TlScMo2O8 in P-3m1 by HSE06 => calculated least direct gap 4.84 eV, calculated band gap with spin-orbit coupling 4.79 eV, calculated least direct gap with spin-orbit coupling 4.83 eV
monoclinic NaScCr2O8·2H2O in #15 by HSE06 => calculated least direct gap 4.20 eV, calculated band gap with spin-orbit coupling 4.19 eV
Rb2LiPaTe4 in P2/m by HSE06 => calculated least direct gap 1.66 eV, calculated band gap with spin-orbit coupling 1.43 eV, calculated least direct gap with spin-orbit coupling 1.48 eV
rhombohedral Pb3SnTe4 (lead tin telluride) in #160, non-spin-polarized by HSEsol => calculated least direct gap 0.29 eV, density 7.85 g/cm³
Mg2ZnSb2 in P3m1 by HSE06 => calculated least direct gap 1.29 eV
trigonal RbOsTeO6 in #149 by HSE06 => calculated least direct gap 2.11 eV
MgTe in Fm-3m by HSE06 => calculated least direct gap 3.09 eV [observed: MgTe (F-43m): band gap 3.5 eV (quoted in the Experimental column of Table 1)]
Th3P4-type Zr3N4, at the r2SCAN geometry by QSGW => calculated least direct gap 1.96 eV [observed: band gap 1.6 eV (cubic Th3P4 type, direct; spectroscopy combined with theory, soft X-ray spectroscopy)]
rhombohedral CaPtF6 (calcium platinum fluoride) in #148 by HSE06 => calculated least direct gap 4.97 eV, calculated band gap with spin-orbit coupling 4.72 eV, calculated least direct gap with spin-orbit coupling 4.78 eV
RbMgBr3 in P63/mmc by HSE06 => calculated least direct gap 5.23 eV, calculated band gap with spin-orbit coupling 5.20 eV
cubic MgMo2O4 (magnesium molybdenum oxide) in #227 by HSE06 => calculated least direct gap 2.62 eV, density 5.71 g/cm³, energy above competing phases 121 meV/atom
tetragonal Zn4CrN4S in #82 by HSE06 => calculated least direct gap 2.35 eV
rhombohedral Cs2CeFe2O6 (cesium cerium iron oxide) in #166 by HSE06 => calculated least direct gap 2.71 eV
orthorhombic Sc2SeS2 in #71 by HSE06 => calculated least direct gap 2.58 eV, calculated band gap with spin-orbit coupling 2.08 eV
1:2 ordered perovskite Ba3MgNb2O9 by r2SCAN+D3 => calculated least direct gap 3.52 eV
monoclinic Na2LaScTe4 (sodium lanthanum scandium telluride) in #10 by HSE06 => calculated least direct gap 1.68 eV, calculated band gap with spin-orbit coupling 1.39 eV, calculated least direct gap with spin-orbit coupling 1.39 eV
orthorhombic MgGeP2 in #33 by HSE06 => calculated least direct gap 2.38 eV, density 2.98 g/cm³, energy above competing phases 4 meV/atom [observed: MgGeP2 (sphalerite, F-43m): band gap 2.0 eV, density 2.92 g/cm³ (298 K, X-ray)]
orthorhombic Sc2CrMo2O12 (scandium chromium molybdenum oxide) in #42 by HSE06 => calculated least direct gap 2.90 eV, calculated band gap with spin-orbit coupling 2.77 eV
orthorhombic Rb2B2S5 in #62 by HSE06 => calculated least direct gap 3.91 eV, calculated band gap with spin-orbit coupling 3.91 eV
Y(HSeO3)(SeO3)·2H2O in P212121 by HSE06 => calculated least direct gap 6.25 eV, calculated band gap with spin-orbit coupling 6.13 eV
triclinic FeV(PO4)2F2 in #2 by HSE06 => calculated least direct gap 2.45 eV
monoclinic BiZnO2F in #11 by r2SCAN+rVV10 => calculated least direct gap 3.79 eV, calculated band gap with spin-orbit coupling 3.17 eV
tetragonal ordered Mg0.5Hg0.25Cd0.25S in #121 by HSE06 => calculated least direct gap 2.58 eV, calculated band gap with spin-orbit coupling 2.56 eV, calculated least direct gap with spin-orbit coupling 2.56 eV
cubic intermetallic ZrAuGa in #216 by HSE06 => calculated least direct gap 1.01 eV, calculated band gap with spin-orbit coupling 0.78 eV, calculated least direct gap with spin-orbit coupling 0.91 eV
triclinic Sn2(PO4)F in #2 by r2SCAN+rVV10 => calculated least direct gap 3.52 eV
orthorhombic CuZn2GaS4 (copper zinc gallium sulfide) in #17 by r2SCAN => calculated least direct gap 1.49 eV
orthorhombic Dy2TeSe2 in #62 by HSE06 (remark: 4f levels left out) => calculated least direct gap 0.88 eV, calculated band gap with spin-orbit coupling 0.72 eV
monoclinic C4H6CdN8S2 in #14 by HSE06 => calculated least direct gap 4.32 eV, calculated band gap with spin-orbit coupling 4.26 eV
Li2CuBr4 in C2/m by r2SCAN => calculated least direct gap 0.97 eV
orthorhombic CsLuF4 (cesium lutetium fluoride) in #63 by HSE06 => calculated least direct gap 8.22 eV, calculated band gap with spin-orbit coupling 8.08 eV, calculated least direct gap with spin-orbit coupling 8.14 eV
cubic ZnCo2O4 (zinc cobalt oxide) in #227 by HSE06 => calculated least direct gap 4.03 eV, calculated band gap with spin-orbit coupling 3.95 eV [observed: ZnCo2O4 (Fd-3m): band gap 1.3 eV (film, x-ray photoemission and absorption with optical spectroscopy); ZnCo2O4 (Fd-3m): optical gap 2.26 eV (film, optical transmission)]
ZrTi2N4 in Pnma by HSE06 => calculated least direct gap 0.62 eV, calculated band gap with spin-orbit coupling 0.62 eV